L10 NiPt (P4/mmm, no. 123) / r2SCAN with spin–orbit coupling / spin-only magnetisation: 0.58 T; vs experimental value: Ni0.5Pt0.5 (alloy, Fm-3m): saturation moment per atom = 0.22 μB (average moment per atom)
orthorhombic BrOTi (Pmmn, no. 59), temperature: 600 K / r2SCAN+U+rVV10 / median mean free path (MFP) of heat-conducting phonons: 7.0 nm / κ-weighted median phonon speed: 2.9 km/s / thermal-conductivity-weighted median phonon lifetime: 2.9 ps
orthorhombic AlSbTeZn (Pmn2_1, no. 31), Zr at the Al position (Zr_{Al}) / the study of a defect in HSE06 (with r2SCAN+rVV10's lattice and size correction) / Zr donor level below the conduction band minimum (HSE06): 1.12 eV / E_A − E_VBM of the defect (HSE06): 1.93 eV / min(E_T − E_V, E_C − E_T) for the deepest defect level in HSE06: 1.09 eV
hexagonal CrSb2Zr6 (P-62m, no. 189) / DFT-r2SCAN / orbital-resolved DOS at E_F for Zr 4d (eV⁻¹ per Zr atom): 0.84 / orbital-resolved DOS at E_F for Cr 3d (eV⁻¹ per Cr atom): 0.68 / orbital-resolved DOS at E_F for Sb 5s (eV⁻¹ per Sb atom): 0.006 / orbital-resolved DOS at E_F for Sb 5p (eV⁻¹ per Sb atom): 0.087
spinel CdCr2S4 / DFT-r2SCAN / E_f: -1.01 eV/atom
triclinic AgF12Sb2 (P-1, no. 2), (001) slab, F-terminated, with F and SbF beneath, from the bulk band edges / DFT-HSE06 (remark: The electron affinity lies outside the usual range, so it may be wrong) / surface electron affinity (EA): 8.61 eV
hexagonal AlC2Hf4S (P-6m2, no. 187) / PBEsol with spin–orbit coupling / energy of the highest-frequency phonon mode: 79 meV
tetragonal CuIrO6Sr2 (I4/m, no. 87) / DFT-r2SCAN / ⟨μ_spin(Cu)⟩ including induced moments: 0.85 μ_B / ⟨μ_spin(Ir)⟩ including induced moments: 2.73 μ_B
monoclinic Li4MnO6Rh (C2, no. 5) / r2SCAN+U / average Li Bader charge: 0.90 e / average Mn Bader charge: 1.98 e / average Rh Bader charge: 1.57 e / average O Bader charge: -1.19 e
orthorhombic Br5Cd2Li5Mg2Te5Zn (Pmm2, no. 25), Se at the Br position (Se_{Br}) / r2SCAN, against HSE06's band edges / dopant acceptor level above the VBM: 0.20 eV / distance of the deepest charge transition level from the closer band edge: 0.20 eV
NbVN2 (P-6) / PET-MAD-S 1.6 (machine-learned potential) / lowest optical-branch frequency at the BZ center (negative for an imaginary mode): 223.3 cm-1
cubic CdTe, pair made of In at the Cd position and Na at the Cd position (In_{Cd}–Na_{Cd}) / DFT-HSE06 / total magnetic moment in charge state 0: 0 μ_B
Al(001) contact on Ge(001) with interfacial Ge replaced by P, 1.55×10¹⁴ atoms/cm² / DFT-r2SCAN (remark: an idealized interface; this method failed its lab check) / relative energy E_rel on an interior Ge lattice site (main interface site taken as zero): 0.89 eV / energy at the substitutional site in the sixth Ge atomic layer relative to the main interface site: 0.71 eV / energy at the substitutional site in the third Ge atomic layer relative to the main interface site: 0.39 eV / E_rel (substitutional, Ge atomic layer 2, main interface site = 0): 0.25 eV / energy on the substitutional site in the first atomic layer of Ge relative to the main interface site: 0.00 eV / energy on the substitutional site in the first atomic layer of Al relative to the main interface site: 0.20 eV
litidionite (CuKNaO10Si4), (001) slab, terminated by 2 O, with NaCu beneath / DFT-r2SCAN / calculated surface gap: 1.32 eV
monoclinic Ca4GeSnTe6 (C2/m, no. 12) / DFT-PBEsol / hole effective mass (harmonic mean over directions): 0.318 mₑ
rhombohedral Br6CdRb4 (R-3c, no. 167) / r2SCAN+rVV10 shifted to the HSE06 gap / n_∞: 1.72 / ion-clamped dielectric constant: 2.96 / optical constant n at 589 nm: 1.75 / birefringence in the long-wavelength limit: 0.004 / refractive-index anisotropy at 589 nm: 0.003 / ν_d: 31